Simulation summary

compound; symmetry; method; average linear thermal expansion coefficient at 300 K [×10⁻⁶ K⁻¹]; Grüneisen coefficient at a temperature of 300 K; isobaric heat capacity at 300 K [J/(mol K)]; entropy S at T = 298.15 K [J/(mol K)]; experimental value
HfSiS; P4/nmm, #129; DFT-PBEsol; 7.755; 1.526; 66.57; 74.58; -
Zn₄Te₃Se; P4̄3m, #215; PET-OMAD-S (machine-learned potential); 7.929; 0.820; 192.80; 320.40; -
B1 RbCl; -; DFT-PBE; 41.91; 1.645; 52.16; 98.36; linear thermal expansion coefficient = 36 10⁻⁶/K (NaCl type), Grüneisen parameter = 0 (rocksalt, low-temperature limit), heat capacity = 52.41 J/(mol K) (298 K), standard entropy = 95 J/(mol K) (298 K)
LiCu; P4/mmm; DFT-PBEsol; 23.41; 1.430; 45.40; 54.04; -
bcc Nb; -; PET-OMAD-S (machine-learned potential); 8.255; 1.606; 24.30; 37.33; linear thermal expansion coefficient = 7.1 10⁻⁶/K (bcc, 291 to 373 K, 99.92% pure), Grüneisen parameter = 1.59 (bcc), heat capacity = 24.6 J/(mol K) (298.15 K, evaluated compilation), standard entropy = 36.401 J/(mol K) (bcc, 298 K)
B2 IrAl; Pm-3m; DFT-PBEsol; 7.735; 2.063; 45.50; 54.82; -
CsCl-type LiAg; Pm3̄m, #221; DFT-PBE; 35.05; 1.863; 48.34; 71.32; -
Ag; Fm3̄m, #225; DFT (LDA); 15.00; 2.478; 25.16; 40.12; linear thermal expansion coefficient = 19.3 10⁻⁶/K (273 to 373 K), Grüneisen parameter = 2.4 (300 K, nominal value), heat capacity = 25.3 J/(mol K) (bulk), standard entropy = 10.2 cal/(mol K) (fcc)
rock salt NaF; Fm3̄m, #225; DFT-PBE; 33.40; 1.574; 47.66; 53.12; linear thermal expansion coefficient = 31.7 10⁻⁶/K (300 K), Grüneisen parameter = 1.5 (295 K, quoted experimental value), heat capacity = 46.85 J/(mol K) (298 K), standard entropy = 51.5 J/(mol K) (298.15 K)
CsCl-type CaTl; Pm3̄m, #221; PET-OMAD-S (machine-learned potential); 21.20; 1.525; 50.14; 96.10; -
zinc blende ZnS; -; PET-OMAD-S (machine-learned potential); 6.300; 0.738; 45.22; 58.84; linear thermal expansion coefficient = 7 10⁻⁶/K (300 K, multispectral grade), Grüneisen parameter = -0.14 (zincblende, low-temperature limit, from thermal expansion), heat capacity = 45.19 J/(mol K) (sphalerite, 298.15 K), standard entropy = 57.7 J/(mol K) (sphalerite, 298.15 K)
zinc blende ZnO; -; DFT-PBEsol; 3.446; 0.534; 40.24; 45.12; "ZnO (P63mc): linear thermal expansion coefficient = 3 10⁻⁶/K (ceramic, 298 K, 0.5% porosity), Grüneisen parameter = 0.66 (298 K), standard entropy = 44 J/(mol K) (298 K); ZnO (zincite, P63mc): heat capacity = 40.25 J/(mol K) (298 K)"
rock salt MgSe; Fm3̄m, #225; DFT-PBEsol; 16.77; 1.708; 48.24; 65.96; heat capacity = 47.98 J/(mol K) (rock salt, 298 K), standard entropy = 62.76 J/(mol K) (rock salt, 298 K)
HfNbC2; P4/mmm; DFT-PBEsol; 5.588; 1.796; 75.52; 73.32; -
CuRh; P4/mmm, #123; PET-OMAD-S (machine-learned potential); 15.22; 3.168; 49.14; 65.42; -
Mg3ZnS4; P-43m; DFT-PBEsol; 4.988; 0.558; 176.88; 214.72; -